r²SCAN+U gives Cu2MoO4 (No. 82) a heat of formation of -1.2 eV atom⁻¹.
HSE predicts that TiPdAs (No. 189) (remark: doubtful) has a heat of formation of -0.9 eV atom⁻¹.
r²SCAN+rVV10 gives ZrTeS2 (No. 11) an incompressibility of 40 GPa.
r²SCAN+rVV10 gives La3MgBi5 (No. 193) an avg. Bader vol. (La) of 24.1 Å³, an avg. Bader vol. (Mg) of 7.2 Å³ and an avg. Bader vol. (Bi) of 38.5 Å³.
r²SCAN predicts that Ir3S8 (No. 148) has a slope of Eg versus pressure of -0.7 meV/GPa, a calculated volumetric deformation potential of the energy gap of 0.08 eV, a calculated slope of the minimum direct gap vs. ln(V/V0) of 0.44 eV, a slope of ln(magnetic moment) vs. ln(volume) of 1.50 and a bulk modulus of 124 GPa.
RPBE predicts that the (0001) facet of AgBi2Te4 (No. 164) has a RPBE Ead(CO) of -0.01 eV.
r²SCAN with HSE06 band edges predicts that a native O interstitial in thortveitite-type Lu2Si2O7 (growth conditions giving the lowest defect formation energy) (remark: further charges may be stable) has a defect formation energy of the +2 charge state for EF at the valence band edge of 1.23 eV, a defect formation energy of the +1 charge state for EF at the valence band edge of 1.57 eV, a defect formation energy of the 0 charge state for EF at the valence band edge of 2.76 eV, a defect formation energy of the -1 charge state for EF at the valence band edge of 5.41 eV and a defect formation energy of the -2 charge state for EF at the valence band edge of 7.97 eV.
r²SCAN predicts that Pt2TiAl (No. 139) has an unscreened Drude plasma frequency ħω_p of 4.98 eV, a lowest of the three principal unscreened plasma energies of 2.59 eV, an energy of the lowest plasmon mode of 13.21 eV, a total solar absorptance of an opaque surface of 45 %, a visible transmittance T_vis at a film thickness of 10 nm of 26 % and a spectral width of the indefinite-permittivity range of 0.28 eV.
r²SCAN predicts that RhPd2Al4 (No. 65) has an occupation n_4d per Rh atom of 8.5, a centroid of the occupied Rh 4d PDOS (EF = 0) of -2.91 eV, an occupation n_4d per Pd atom of 9.3, a centroid of the occupied Pd 4d PDOS (EF = 0) of -4.34 eV, an occupation n_3p per Al atom of 2.1 and a centroid of the occupied Al 3p PDOS (EF = 0) of -3.87 eV.
r²SCAN gives Cu3GaO6 (C2/m) a heat of formation of -0.9 eV atom⁻¹.
Boltzmann equation in r²SCAN+rVV10 gives ZnSnAsP (No. 9) (temperature: 300) an average lattice thermal conductivity at room temperature (r2SCAN+rVV10) of 23.2 W/(m·K), a lattice thermal conductivity along the least conductive direction at room temperature (BTE, r2SCAN) of 21.59 W/(m·K), a κph anisotropy ratio (max/min, 300 K, r2SCAN-BTE) of 1.16, an average frequency-normalised phonon linewidth at room temperature (Boltzmann transport, r2SCAN) of 0.85 % and a r2SCAN BTE coherent share of κ_lat at room temperature of 0.38 %. In the lab, ZnSnAsP (alloy, I-42d) shows a thermal conductivity of 2.3 W/(m K) (300 K, flash thermal diffusivity).
r²SCAN predicts that Ti4MoIr3 (No. 139) has an elastic stiffness constant C11 of 363 GPa, an elastic stiffness constant C12 of 163 GPa, an elastic stiffness constant C13 of 152 GPa, an elastic stiffness constant C33 of 419 GPa, an elastic stiffness constant C44 of 97.8 GPa and an elastic stiffness constant C66 of 39.4 GPa.